Calculated properties

compound	symmetry	case	method	remark	heat of formation [eV atom⁻¹]	experimental value
GeNiPd	#129	-	LAK	doubtful: it includes the strain energy of another functional's geometry	-0.3	-
wurtzite indium antimonide	-	-	r2SCAN+rVV10	-	-0.2	InSb (zincblende, F-43m): formation enthalpy = -30.5 kJ/mol (300 K)
ordered Hg₀.₅Zn₀.₅S₀.₅Se₀.₅	#8	-	PET-MAD-S 1.6+D3(BJ) (machine-learned potential)	-	-0.6	-
Mn₃P₄Rh₃Sc	#187	-	DFT-r2SCAN	-	-0.9	-
Fr5AgO2Se	P4/mmm	-	r2SCAN+rVV10	-	-1.1	-
ordered Na₁.₅Li₀.₅RuO₃	#12	-	DFT-r2SCAN	-	-1.6	-
CuO₈TmW₂	#13	-	DFT-r2SCAN	-	-2.5	-
Ag₂Cl₈PbZr	#2	-	r2SCAN+rVV10	-	-1.4	-
Al₂AuFe	#123	-	DFT-r2SCAN	-	-0.3	-
O₅Ti₄	#87	-	r2SCAN+U	-	-2.9	-
IrLa	#194	-	DFT-r2SCAN	-	-0.8	-
AuLa₂Pd₉	#123	-	DFT-r2SCAN	-	-0.5	-
Al2B2PAs3	Cm	-	DFT-r2SCAN	-	-0.2	-
ordered In₀.₅Ga₀.₅AlBSb₃	#8	-	BLYP	doubtful: it includes the strain energy of another functional's geometry	0.1	-
La₂PtRh₃	#166	-	revTPSS	-	-0.8	-
Cl₆CrInSn	#149	-	r2SCAN+U+rVV10	-	-1.2	-
I₄OTlW	#12	-	optB86b-vdW	doubtful: it includes the strain energy of another functional's geometry	-1.0	-
YZn₂	#189	-	DFT-PBEsol	-	-0.4	YZn2 (Imma): formation enthalpy = -0.4968 eV/atom (powder, 298 K, zinc vapour pressure by dew point)
FeNZr₂	#11	-	DFT-r2SCAN	-	-0.9	-
C10H18CdN4O8	C2/m	-	r2SCAN+rVV10	-	-0.6	-
Si₅Y₃	#14	without spin polarization	DFT-r2SCAN	-	-0.7	-
GaN₃Y₄	#194	-	DFT-r2SCAN	-	-1.6	-
Mg2Ga	P63/mmc	-	DFT-r2SCAN	-	0.0	Mg2Ga (P-62c): formation enthalpy = -35.1 kJ/mol (referred to solid Mg and solid Ga)
Be₃GeNi₂	#164	-	DFT-r2SCAN	-	-0.2	-
CuSc2Se4	Fd-3m	-	DFT-r2SCAN	-	-1.4	-
NaNpTaO6	P-31c	-	r2SCAN+U	-	-2.9	-
Co₃Si₂	#166	-	DFT-r2SCAN	doubtful: it includes the strain energy of another functional's geometry	-0.2	-
Mn3Cr3Ti2O16	P1	-	r2SCAN+U	-	-2.2	-
ScPdCuAu	F-43m	-	DFT-r2SCAN	-	-0.6	-
AgBr₆Ni	#2	-	r2SCAN+U+rVV10	-	-0.2	-
CuRh₂Y₃	#123	-	DFT-r2SCAN	-	-0.7	-
Mg₃Rh₂Y₃Zn	#189	-	DFT-r2SCAN	-	-0.5	-